Computed values

Compound & Symmetry & System & Theory & Remark & Result & experimental value \\
\hline
Hf$_8$C$_3$N$_2$ & C2/m, #12 & - & DFT-r2SCAN & - & Hf 5d orbital occupancy per atom 2.8; centroid of the occupied Hf 5d PDOS (E$_F$ = 0) -2.89 eV; C 2p orbital occupancy per atom 3.3; centroid of the occupied C 2p PDOS (E$_F$ = 0) -3.77 eV; N 2p orbital occupancy per atom 4.1; centroid of the occupied N 2p PDOS (E$_F$ = 0) -5.31 eV & - \\
HfRh$_5$Zn$_2$ & I4/mmm, #139 & - & DFT-r2SCAN & - & absorption cross section per unit volume of a small sphere in water from 400 to 700 nm 11 μm²/μm³; absorption cross section per unit volume of a small sphere in water from 700 to 1350 nm 3.4 μm²/μm³ & - \\
TiAl$_5$ & Cmmm, #65 & - & DFT-r2SCAN & - & computed energy band gap 0.00 eV & - \\
Mo$_2$Al & P$\bar{3}$m1, #164 & - & DFT-r2SCAN & - & color coordinate L* 79; a* (CIELAB colour) -3; CIE 1976 b* coordinate -5; colour coordinate C* (CIELAB) 6 & - \\
K$_2$PdSe$_2$ & Immm, #71 & - & r2SCAN+rVV10 & - & DOS effective mass m$_d$* of the conduction band 2.6 m_e; N$_C$ (300 K) 1e+20 cm⁻³; splitting between the lowest and second-lowest conduction bands 2.81 eV; effective mass (holes) 1.9 m_e; effective hole mass for density of states calculations 3.8 m_e; N$_v$ at 300 K 1.8e+20 cm⁻³ & - \\
Nb3Mo3AlSn & R3 & - & DFT-r2SCAN & - & absorption cross section per unit volume of a small sphere in water from 400 to 700 nm 9.6 μm²/μm³; absorption cross section per unit volume of a small sphere in water from 700 to 1350 nm 3.7 μm²/μm³ & - \\
MgAg4Au & C2/m & - & DFT-r2SCAN & - & color coordinate L* 94; a* (CIELAB colour) 0.00; CIE 1976 b* coordinate 14; colour coordinate C* (CIELAB) 14 & - \\
ε-TaN & P$\bar{6}$2m, #189 & - & DFT-r2SCAN & - & electric field gradient V$_{zz}$ at N -1.39 ×10²¹ V/m²; N quadrupolar asymmetry parameter η$_Q$ 0.35; magnitude of e²qQ/h at the N site 0.688 MHz; highest ν$_{NQR}$(N) 0.576 MHz & - \\
Ba$_2$Ni$_2$Al & C2/c, #15 & - & DFT-r2SCAN & - & bulk modulus B$_0$ 28 GPa & - \\
Ba$_3$Si$_6$O$_{12}$N$_2$ & P$\bar{3}$, #147 & - & DFT-r2SCAN & - & compressive thermal stress along a per unit temperature rise in a fixed cell at 300 K 1.9 MPa/K; temperature derivative of thermal pressure in the b direction at 300 K 1.9 MPa/K; temperature derivative of thermal pressure in the c direction at 300 K 2.1 MPa/K & - \\
rock salt BaS & Fm$\bar{3}$m, #225 & - & r2SCAN+rVV10 & - & calculated density 4.31 g cm⁻³; decomposition energy (negative if stable) -327 meV atom⁻¹; atomization energy per atom 5.10 eV per atom & density 4.25 g/cm³ (cubic, 298 K), cohesive energy 918 kJ/mol (heats of formation) \\
SrPdH3 & Pm-3m & - & DFT-r2SCAN & - & absorption cross section per unit volume of a small sphere in water from 400 to 700 nm 46 μm²/μm³; absorption cross section per unit volume of a small sphere in water from 700 to 1350 nm 5.1 μm²/μm³ & - \\
SrNi2Ge2 & I4/mmm & - & DFT-r2SCAN & - & interband part of Im ε(ω) at a photon energy of 0.5 eV 31; interband part of Im ε(ω) at a photon energy of 0.75 eV 16; interband part of Im ε(ω) at a photon energy of 1 eV 13; interband part of Im ε(ω) at a photon energy of 1.25 eV 12; interband part of Im ε(ω) at a photon energy of 1.5 eV 12; interband part of Im ε(ω) at a photon energy of 2 eV 9.4 & - \\
TmCrB4 & Pbam & - & DFT-r2SCAN & - & thulium 5d density of states at the Fermi energy per eV per thulium atom 0.066; chromium 3d density of states at the Fermi energy per eV per chromium atom 0.087; boron 2p density of states at the Fermi energy per eV per boron atom 0.010 & - \\
Ag3PO4 & P-3m1 & - & PET-OMAD-S (machine-learned potential) & - & cell volume per atom 13.5 Å3/atom & Ag3PO4 (P-43n): volume 13.68 Å³/atom (diffraction) \\
Ca$_2$HfZrN$_4$ & P2/m, #10 & - & DFT-r2SCAN & - & rms atomic displacement of calcium per Cartesian direction at 298 K 0.064 Å; rms atomic displacement of hafnium per Cartesian direction at 298 K 0.058 Å; rms atomic displacement of zirconium per Cartesian direction at 298 K 0.058 Å; rms atomic displacement of nitrogen per Cartesian direction at 298 K 0.065 Å & - \\
LiHfRhSn & F$\bar{4}$3m, #216 & - & r2SCAN + spin-orbit coupling & - & spin splitting of the valence band 84 meV; spin-orbit-induced spin splitting in the conduction band 6 meV; conduction band spin splitting parameter α$_c$ 0.11 eV Å & - \\
platinum silicide/beryllium telluride (001) & - & - & DFT-r2SCAN & - & interfacial energy 0.995 J m-2 & - \\
Sc2WCo5B2 & P4/mbm & - & DFT-r2SCAN & - & scandium site moment -0.19 μ_B; tungsten site moment 0.19 μ_B; boron site moment -0.05 μ_B & - \\
CaGe(BO$_3$)$_2$ & R$\bar{3}$, #148 & B vacancy, growth conditions most conducive to defect formation & r2SCAN with HSE06 band edges & - & defect formation energy of the +2 charge state for E$_F$ at the valence band edge 0.69 eV; defect formation energy of the +1 charge state for E$_F$ at the valence band edge 1.94 eV; defect formation energy of the 0 charge state for E$_F$ at the valence band edge 5.15 eV; defect formation energy of the -1 charge state for E$_F$ at the valence band edge 7.81 eV; defect formation energy of the -2 charge state for E$_F$ at the valence band edge 11.34 eV; defect formation energy of the -3 charge state for E$_F$ at the valence band edge 15.37 eV & - \\
2H-BaMnO3 & P63/mmc & - & r2SCAN + spin-orbit coupling & - & orbital magnetic moment of manganese with spins along c -0.011 μ_B; orbital magnetic moment of manganese with spins along the b axis -0.012 μ_B & - \\
YBO$_2$Se & Cmc2$_1$, #36 & O vacancy, Wyckoff site 4a, x = 0, y = 0.03, z = 0.08 & r2SCAN with HSE06 band edges & - & unpaired electron number in the q = 0 state 0.00; unpaired electron number in the q = -1 state 1 & - \\
Y3Ag3HfSe8 & R-3m & - & r2SCAN+rVV10 & has imaginary modes & wavenumber of the most imaginary phonon mode -19 cm-1; highest phonon frequency ω$_{max}$ 227 cm-1; highest Γ-point LO phonon wavenumber 226 cm-1 & - \\
a-SiO (atomic ratio Si:O = 33.3:66.7) & - & Re-for-Si substitution & DFT-HSE06 & this method missed its lab check; a learned potential made the glass; HSE06 spreads holes too much in silica; often inside a band & σ[ε$_{vert}$(+1→+2) − E$_{VBM}$] over sites 0.15 eV & - \\
Ca$_2$Ag$_2$Ge & C2/m, #12 & - & DFT-r2SCAN & - & resistivity × MFP, worst axis 39.1 ×10⁻¹⁶ Ω m² & - \\
alpha-GaO(OH) & Pnma & - & DFT-r2SCAN & - & rms displacement u$_{rms}$ of H along [100] at T = 298 K 0.140 Å; √⟨u_b²⟩ of H at 298 K 0.140 Å; rms displacement of H along c at 298 K 0.101 Å & - \\
IrAsP & P2$_1$/c, #14 & - & r2SCAN + spin-orbit coupling & The undoped crystal's own electrons and holes change the coefficient by 10 μV/K or more up to 10¹⁸ per cm³ at 900 K, and the second set's often at heavier doping and lower temperature too. Those values hang on the gap, and on giving electrons and holes the same relaxation time. r2SCAN usually makes a gap too narrow. HSE06 gives these bands a gap of 1.30 eV & Seebeck coefficient α (undoped, direction of maximum σ, T = 600 K) 604 μV K⁻¹; Seebeck coefficient α (undoped, direction of maximum σ, T = 900 K) 424 μV K⁻¹; intrinsic Seebeck coefficient along the second most conductive axis at 600 K 554 μV K⁻¹; intrinsic Seebeck coefficient along the second most conductive axis at 900 K 400 μV K⁻¹; intrinsic Seebeck coefficient along the least conductive principal axis at 600 K -131 μV K⁻¹; intrinsic Seebeck coefficient along the least conductive principal axis at 900 K -34 μV K⁻¹ & - \\
BaPd$_2$InAl & P4/nmm, #129 & - & DFT-r2SCAN & - & interband part of Im ε(ω) at a photon energy of 3 eV 5.4; interband part of Im ε(ω) at a photon energy of 5 eV 4.7 & - \\
K3CdCl5 & I4/mcm & - & DFT-HSE06 & - & computed minimum vertical gap between the valence and conduction bands 4.78 eV; computed band gap with SOC 4.71 eV & - \\
GaAlTe$_2$ & P$\bar{6}$m2, #187 & calculated at 600 K & r2SCAN+rVV10 & - & lattice contribution to the thermal conductivity along a within one grain of size 100 nm 5.5 W m⁻¹ K⁻¹; single-grain lattice thermal conductivity κ$_l$ (b axis, 100 nm grain) 5.5 W m⁻¹ K⁻¹; single-grain lattice thermal conductivity κ$_l$ (c axis, 100 nm grain) 0.27 W m⁻¹ K⁻¹ & - \\
NaLi2BeF6 & C2/c & - & DFT-r2SCAN & - & m$_h$ at 4° to the (100) plane normal 14 m_e; hole effective mass along b 25 m_e; valence-band hole effective mass at an angle of 4° to c 44 m_e & - \\
AgGaTe$_2$ & Pna2$_1$, #33 & temperature: 900, bands: hse06, carriers: electrons, doping: 19 & r2SCAN's bands fitted to HSE06's (with spin-orbit coupling) & - & HSE06+SOC band gap of the bands used 1.08 eV & - \\